The first ionization energy of copper (Cu) is 745 kJ/mol.

Vanadium (V) has a first ionization energy of 651 kJ/mol.